Calculated properties

Compound, Space group, Case, Theory, Remark, Result, experimental value
TaVMo2, P4/mmm, -, r2SCAN, -, bulk modulus B0 237 GPa, -
HfCo3Zn2, P4/mmm, -, r2SCAN, doubtful, min. optical phonon freq. at Γ (imag. as negative) -139.7 1/cm, -
La6CoSn2S14, P3, -, r2SCAN, -, hole effective mass mh* in the (001) plane 5.1 mₑ; effective hole mass along the crystallographic c axis 3.8 mₑ, -
Sr4Cu2O7, P21/c, H interstitial (H_i), r²SCAN with HSE06 band edges, -, photoluminescence linewidth at room temperature for recombination of a valence-band hole with the defect in charge state 0 0.36 eV, -
Pd7O8, Pm-3, -, r2SCAN, -, avg. Bader vol. (Pd) 14.0 Å^3; avg. Bader vol. (O) 10.4 Å^3, -
Zr6RuN, P-1, -, r2SCAN, -, number of electrons in occupied 4d states per Zr atom 2.9; centroid of the occupied Zr 4d PDOS (EF = 0) -1.78 eV; number of electrons in occupied 4d states per Ru atom 7.4; centroid of the occupied Ru 4d PDOS (EF = 0) -2.53 eV; number of electrons in occupied 2p states per N atom 4.1; centroid of the occupied N 2p PDOS (EF = 0) -4.87 eV, -
CoAl5Te3O18, Cmm2, temperature: 300, r2SCAN, -, "r2SCAN-BTE phonon thermal conductivity at room temperature, maximised over all directions 29.26 W m⁻¹ K⁻¹; isotopically pure average lattice thermal conductivity at room temperature (r2SCAN, BTE) 29.43 W m⁻¹ K⁻¹; four-phonon contribution to the total scattering rate of heat-carrying phonons at room temperature (BTE, r2SCAN) 1.6 %; Λ at κ_cum/κL = 0.5 (r2SCAN phonon BTE, 300 K) 115.4 nm; κph,a (300 K, r2SCAN BTE) 29.17 W m⁻¹ K⁻¹; κL along b at room temperature (r2SCAN, phonon BTE) 27.16 W m⁻¹ K⁻¹", -
Ti2Co3Ni3, Pmmm, -, r2SCAN, -, reflectivity at 450 nm 62 %; reflectivity at 550 nm 68 %; reflectivity at 633 nm 67 %; reflectivity at 650 nm 66 %, -
Mn6AlSi, P4/mmm, -, r2SCAN, -, reflectivity at 450 nm 47 %; reflectivity at 550 nm 52 %; reflectivity at 633 nm 54 %; reflectivity at 650 nm 55 %, -
Cs3VO(CO3)(O2)2, Cm, temp. 300 K, r2SCAN, -, third- to second-order force ratio F3/F2 in percent at classical thermal displacements 16, -
YPdZn, Pnma, -, r2SCAN, -, computed E_gap 0.00 eV, -
Cs2SnI2Br4, I4/mmm, -, r²SCAN+rVV10, -, V/N 37.9 Å^3/atom, -
chalcopyrite CdGeP2, -, vacant Cd site (Va_Cd), r²SCAN with HSE06 band edges, -, double donor level (+2/+1) above Ev 0.29 eV; double donor level (+2/+1) below Ec 1.38 eV, -
Ag5In2Sn2, P-1, -, SevenNet-l3i5 (machine-learned potential), doubtful: it relaxed to a cell whose proportions differ from the given one's by over 8%; without LO-TO splitting, ω_max(Γ) 132 1/cm, -
CuSeO3, C2/m, -, r²SCAN+U+rVV10, -, hull distance 39 meV per atom; mass density 4.73 g/cm³, -
MgPd4In3, I4/mmm, -, r2SCAN, -, reflectivity at 450 nm 35 %; reflectivity at 550 nm 41 %; reflectivity at 633 nm 74 %; reflectivity at 650 nm 79 %, -
3R-NbS2, R3m, "+1% (0001) biaxial strain, out-of-plane dimension fixed", LDA+SOC, -, average DOS within approximately ±0.2 eV of the Fermi level 0.980 states/eV per atom; average band velocity magnitude at EF 2.195 10⁵ m/s, -
Ba2NdCu2NbO8, P4/mmm, -, r2SCAN, -, "ratio of bulk modulus to shear modulus 1.77; compressional wave velocity 6.00 km s⁻¹; speed of sound (transverse waves) 3.41 km s⁻¹; Debye-averaged speed of sound 3.79 km s⁻¹; TD 474 K; κph,min 1.3 W m⁻¹ K⁻¹", -
CaAlTaO5, C2/c, "H interstitial (H_i), optimal growth conditions for forming the defect", r²SCAN with HSE06 band edges, -, formation energy (EF = Eg/2) 0.37 eV, -
GaAs(110)/ZrGeTe4(010) interface, -, -, r²SCAN+rVV10 with HSE06 band edges, -, hole barrier from GaAs into ZrGeTe4 0.08 eV; electron barrier from ZrGeTe4 into GaAs 0.75 eV, -
SrCaSnPbTe4, P2/m, uniaxial [010] strain of +1%, PBEsol, -, V/N 33.5 Å^3/atom, -
Cr2FeGaN, P4/mmm, "neutral Ga-on-Cr antisite, 30-atom cell, from the pure elements", PBEsol, doubtful, defect formation energy 2.30 eV, -
AgVBr4, C2/c, -, r²SCAN+U+rVV10, -, "conduction-band density-of-states effective mass 2.9 mₑ; effective density of states in the conduction band at room temperature 1.2e+20 per cm³; energy offset of the next same-spin conduction band 0.00 eV; separation between the spin-up and spin-down conduction band minima 1.29 eV; effective mass of holes 2.2 mₑ; m*_DOS,h 2.2 mₑ", -
CsHgBr3, Pm-3m, -, HSE06, -, computed band gap in the presence of spin-orbit coupling 0.00 eV, "CsHgBr3 (trigonal noncentrosymmetric, P32): band gap 3.0 eV (powder, UV-vis diffuse reflectance)"
amorphous Hf0.67Al0.27Zr0.06O1.865, -, -, r²SCAN+rVV10, a learned potential made the glass; this method failed its lab check; its conductivities tend to be low, Allen–Feldman thermal conductivity κAF at T = 600 K 1.06 W m⁻¹ K⁻¹, -
Ta5Tc3, P4/mmm, -, r2SCAN, -, unscreened Drude plasma energy 5.27 eV; lowest principal unscreened plasma frequency 4.18 eV; lowest plasmon excitation energy 15.35 eV; absorptance averaged over the solar spectrum in the opaque limit 42 %; visible light transmittance of a 10 nm film 12 %; hyperbolic window width 0.00 eV, -
MoAl2, P2/m, -, HSE06, -, average DOS within approximately ±0.2 eV of the Fermi level 0.549 states/eV per atom, -
C10H14B2Cl4MnN2O4, P-1, -, r²SCAN+rVV10, -, "ratio of bulk modulus to shear modulus 2.54; compressional wave velocity 4.30 km s⁻¹; speed of sound (transverse waves) 2.18 km s⁻¹; Debye-averaged speed of sound 2.45 km s⁻¹; TD 332 K; κph,min 1.0 W m⁻¹ K⁻¹", -
Sr2NiRhO5, Cc, -, r²SCAN+U, -, hull distance 107 meV per atom; mass density 5.95 g/cm³, -
UOBr3, P42/mnm, -, r²SCAN+rVV10, -, principal component of the electric field gradient at the oxygen site 2.43 ×10²¹ V/m²; O quadrupolar asymmetry parameter ηQ 0.08; magnitude of e²qQ/h at the O site 1.50 MHz; O NQR frequency ν_NQR (highest line) 0.450 MHz, -
Rb2Y2ZrSe6, C2/m, -, r2SCAN, -, electronic band gap at the r2SCAN level without SOC 1.79 eV, -
Eu6Mg7H26, C2/m, -, r2SCAN, -, hull distance 11 meV per atom; cohesive energy 2.66 eV atom⁻¹; mass density 4.16 g/cm³, -